formula, source, volume of the conventional unit cell [Å³]
"In5AgSe8 (P-42m, 14 atoms per cell, diffraction)", experimental, 390.1
"BaFe12O19 (M-type hexaferrite, P63/mmc, Z = 2, single crystal, bulk, flux grown, XRD)", experimental, 694.4